DFT results

According to DFT (r2SCAN), AgBiS2 in R-3m has a volume of 22.2 Å³/atom. In the lab, AgBiS2 (P-3m1) shows a volume of 22.79 Å³/atom (diffraction).
At the DFT (r2SCAN) level, Ag2BiF6 in Pmn21 shows a volume of 15.2 Å³/atom.